| Compound | Space group | Case | Theory | V/N [Å3/atom] | experiment |
|---|---|---|---|---|---|
| Cs2LiScI6 | P-3m1 | - | r2SCAN+rVV10 | 39.7 | - |
| muriate of potash | - | at 4 gigapascals | LDA | 25.0 | KCl (Fm-3m) at ambient pressure: volume 31.15 Å³/atom (diffraction) |
| zinc aluminum telluride | I-4, tetragonal | - | r²SCAN | 30.9 | - |
| Sc<sub>3</sub>CoNi<sub>2</sub>Sb<sub>3</sub> | Imm2, orthorhombic | - | r²SCAN | 18.7 | - |
| tristrontium dinitride | Immm, orthorhombic | - | r²SCAN | 24.4 | - |
| Zr<sub>8</sub>Mo<sub>4</sub>O<sub>15</sub>(O<sub>2</sub>)(PO<sub>4</sub>)<sub>8</sub> | P1, triclinic | - | r2SCAN+U | 16.4 | - |
| Zr<sub>2</sub>Mo<sub>2</sub>I<sub>5</sub>Cl<sub>9</sub> | P1, triclinic | - | r2SCAN+U | 35.5 | - |
| Ba<sub>2</sub>MoO<sub>4</sub> | I4/mmm, tetragonal | - | r²SCAN | 15.7 | - |
| Cs2AlH3 | P-3m1 | - | HSEsol | 25.9 | - |
| CaAl2C2 | P-3m1 | - | GGA-PBE | 13.1 | - |
| HfSnSe4 | I-4 | - | PET-OMAD-S (machine-learned potential) | 30.5 | - |
| SnPbGe<sub>2</sub>P<sub>2</sub>As<sub>2</sub> | Cm, monoclinic | SL with (m, n) = (2, 2) | revPBE+D3(BJ) | 20.9 | - |
| NdReB<sub>2</sub> | Pnma, orthorhombic | - | GGA-PBE | 13.5 | - |
| In<sub>2</sub>AlAs<sub>3</sub> | P3m1, trigonal | - | PET-OMAD-S (machine-learned potential) | 26.4 | - |
| cubic perovskite CaMoO3 | Pm-3m | - | r²SCAN | 12.2 | CaMoO3 (Pnma): volume 11.84 Å³/atom (diffraction) |
| metallic rhodium | - | - | r²SCAN | 13.8 | volume 13.75 Å³/atom (diffraction) |
| LaPtSb | P63mc | - | r2SCAN+rVV10 | 26.0 | - |
| zinc-blende Sn<sub>0.5</sub>Ge<sub>0.5</sub> | - | - | GFN1-xTB (tight binding) | 28.3 | - |
| CdBeSeTe | P3m1 | - | GGA-PBEsol | 25.0 | - |
| Tl5Tm2Bi3Te10 | Cmcm | - | r2SCAN+rVV10 | 34.8 | - |
| Heusler YPd<sub>2</sub>Sn | - | - | r²SCAN | 19.2 | volume 18.81 Å³/atom (diffraction) |
| copper | - | - | MEAM (force field) | 11.8 | volume 11.81 Å³/atom (diffraction) |
| zinc-blende ZnS | F-43m | - | GGA-PBE | 20.2 | volume 19.09 Å³/atom (diffraction) |
| Na<sub>4</sub>Cl<sub>3</sub>F | Pm-3m, cubic | - | GGA-PBE | 21.0 | - |
| NaCaSbTe<sub>3</sub> | Imm2, orthorhombic | - | r²SCAN | 31.9 | - |
| KAlICl3 | P21/c | - | r²SCAN | 33.9 | - |
| potassium calcium trichloride | R3c, rhombohedral | - | r2SCAN+rVV10 | 28.9 | - |
| SbOCl | P21/m | - | r2SCAN+D4 | 22.4 | SbOCl (P21/c): volume 22.66 Å³/atom (diffraction) |
| PbLaO2Cl | I4mm | - | r2SCAN+rVV10 | 20.2 | - |
| Na4LiF5 | R-3m | - | GGA-PBE | 12.1 | - |
| α-caesium chromium triiodide | - | - | GGA-PBE | 41.0 | - |
| Al<sub>3</sub>HTe<sub>4</sub> | C2, monoclinic | ISPIN = 1 | HSE | 30.8 | - |